DFT results

PBEsol run on TlSe-type GaInSe2 finished: average volume per atom = 24.5 Å^3/atom
r²SCAN+rVV10 run on CuRb2TaTe4 (Fddd) finished: average volume per atom = 36.1 Å^3/atom
HSE06 run on Cd4MgO5 (I-4), uniaxially strained by -1.5% along [001] finished: average volume per atom = 15.3 Å^3/atom
r2SCAN run on Ga1.75Sb0.25O3 (C2/m), random solid solution (remark: The cell didn't keep the structure that is given, since its atoms moved up to 1.1 Å from their sites, so its values are those of a distorted form) finished: average volume per atom = 11.1 Å^3/atom
r2SCAN run on CuTe2Ti6 (P-62m) finished: average volume per atom = 17.6 Å^3/atom
PBEsol run on AgBeNaSe4Si (I-4), uniaxially strained by -2.4% along [110] finished: average volume per atom = 22.4 Å^3/atom
r2SCAN run on Ir2CrGe (I4/mmm) finished: average volume per atom = 13.8 Å^3/atom
r2SCAN run on Ag3PdF6 (P21/c) finished: average volume per atom = 14.4 Å^3/atom
PBEsol+D3 run on F4Ge (I-43m) finished: average volume per atom = 15.8 Å^3/atom [measured: volume = 16.50 Å³/atom (diffraction)]
r2SCAN run on Ba2S5ZnZr (Pnma) finished: average volume per atom = 25.3 Å^3/atom
r2SCAN run on LaO3Pt (Pbcm) finished: average volume per atom = 15.0 Å^3/atom
r²SCAN+U run on A-site-ordered perovskite Cu3Mn4O12Yb finished: average volume per atom = 9.5 Å^3/atom
PET-OMAD-S (machine-learned potential) run on InBi (F-43m) finished: average volume per atom = 37.9 Å^3/atom [measured: InBi (P4/nmm): volume = 29.88 Å³/atom (diffraction)]
r2SCAN run on C3S3Ti2Zr4 (C2/c) finished: average volume per atom = 14.6 Å^3/atom
r2SCAN run on HgMgSe2 (P1) finished: average volume per atom = 27.8 Å^3/atom
r2SCAN run on Nb2VIr (Ama2) finished: average volume per atom = 15.9 Å^3/atom
r2SCAN run on Au3BiGe (Imma) finished: average volume per atom = 21.8 Å^3/atom
LDA run on Cu2MgY (Fm-3m) finished: average volume per atom = 16.9 Å^3/atom
HSE06+D3(BJ) run on C6H10O3 (P3_2), P = 4 GPa finished: average volume per atom = 7.1 Å^3/atom [measured: C6H10O3 (P32) at ambient pressure: volume = 8.81 Å³/atom (180 K, diffraction)]
r2SCAN run on Ba2PtSiO6 (P21) finished: average volume per atom = 17.5 Å^3/atom
r2SCAN run on Al2In3Sb5 (C2/m) finished: average volume per atom = 26.3 Å^3/atom
r2SCAN run on C3Fe2Y2 (C2/m) finished: average volume per atom = 13.2 Å^3/atom
r2SCAN run on CoGaRh2 (P4/mmm) finished: average volume per atom = 13.3 Å^3/atom
r2SCAN run on H2NiTi2 (I4/mmm) finished: average volume per atom = 9.6 Å^3/atom
r2SCAN run on Al5MgSc2 (Amm2) finished: average volume per atom = 17.9 Å^3/atom
r2SCAN run on NiAs-type FeN (P6_3/mmc) finished: average volume per atom = 8.7 Å^3/atom [measured: volume = 7.29 Å³/atom (diffraction)]
r2SCAN run on IrS2 (Pnma) finished: average volume per atom = 16.8 Å^3/atom [measured: volume = 16.54 Å³/atom (diffraction)]
PBEsol run on L10 AuCu, uniaxially strained by +1.6% along [110] finished: average volume per atom = 14.2 Å^3/atom [measured: unstrained AuCu (P4/mmm): volume = 14.39 Å³/atom (diffraction)]
PBEsol run on Ge2O8SiSn (Cmmm) finished: average volume per atom = 9.6 Å^3/atom
SOGGA run on TiPdS2 (R-3m) finished: average volume per atom = 16.8 Å^3/atom
PET-OMAD-S (machine-learned potential) run on Al2B4N5P (R3) finished: average volume per atom = 8.8 Å^3/atom
r²SCAN+U+rVV10 run on C12H22Cl2CoN2O12 (P-1) finished: average volume per atom = 9.7 Å^3/atom